1. Y0.9In0.1TaO4 in P2/c, random alloy: DFT-HSE06 calculated band gap with SOC 5.60 eV
2. orthorhombic YPt<sub>2</sub>Si<sub>2</sub> in Fmmm, No. 69: DFT-r2SCAN calculated band gap with SOC 0.00 eV [expt.: YPt2Si2 (P4/nmm): band gap 0 eV (a metal, no gap)]
3. AgSbTeSe in P4/mmm: r2SCAN+rVV10 calculated band gap with SOC 0.00 eV
4. AgGaS<sub>1.8</sub>Te<sub>0.2</sub> in I-42d, No. 122, randomly substituted solid solution: DFT-HSE06 calculated band gap with SOC 1.90 eV
5. MnIr7 in Fm-3m: DFT-r2SCAN calculated band gap with SOC 0.00 eV
6. MoSe1.857O0.143 in R3m, random alloy: DFT-HSE06 calculated band gap with SOC 1.45 eV, calculated direct band gap 1.94 eV, calculated bandgap bowing coefficient b 0.29 eV
7. trigonal YbY<sub>2</sub>Te<sub>3</sub> in P-3m1, No. 164: DFT-HSE06 calculated band gap with SOC 0.00 eV
8. rhombohedral Sc<sub>3</sub>PuS<sub>4</sub> in R-3m, No. 166: DFT-r2SCAN calculated band gap with SOC 0.00 eV
9. tetragonal Hf<sub>4</sub>NiP in P4/mcc, No. 124: DFT-r2SCAN calculated band gap with SOC 0.00 eV
10. monoclinic HfZrCoSi<sub>2</sub> in C2/m, No. 12: DFT-r2SCAN calculated band gap with SOC 0.00 eV
11. PuBrCl in P3m1: r2SCAN+rVV10 calculated band gap with SOC 0.00 eV
12. triclinic Ag<sub>16</sub>Ga<sub>8</sub>Al<sub>8</sub>TeSe<sub>31</sub> in P1, No. 1: HSEsol calculated band gap with SOC 1.69 eV, calculated density 5.44 g/cm³, energy relative to competing phases 4 meV/atom
13. rhombohedral Na<sub>4</sub>MgNp<sub>3</sub>N<sub>8</sub> in R-3m, No. 166: DFT-r2SCAN calculated band gap with SOC 0.75 eV
14. orthorhombic SrMg<sub>2</sub>Ir in Cmcm, No. 63: DFT-r2SCAN calculated band gap with SOC 0.00 eV
15. KMo3Te3 in P63/m: DFT-HSE06 calculated band gap with SOC 0.00 eV
16. tetragonal FePd<sub>4</sub>PtP in P4/mmm, No. 123: DFT-r2SCAN calculated band gap with SOC 0.00 eV